Laboratory data

| composition | volume of the unit cell [Å³], lab-measured |
|---|---|
| Ba2CrNbO6 (Fm-3m, 40 atoms per cell, powder, Rietveld refinement) | 523 |
| KTlO2 (α-NaFeO2 type, R-3m, hexagonal axes, Z = 3) | 186 |
| U3Si (δ, tetragonal, I4/mcm, Z = 4) | 316 |
| CeS (NaCl type, Fm-3m, Z = 4) | 193 |
| RbSiBiS4 (P21/c, Z = 4, 153 K, diffraction) | 746 |
| AlPO4 (berlinite, P3121, Z = 3, 293 K) | 232 |
| Nd3NbO7 (Cmcm, 44 atoms per cell, diffraction) | 625 |
| NaHF2 (R-3m, hexagonal axes, Z = 3, diffraction) | 152 |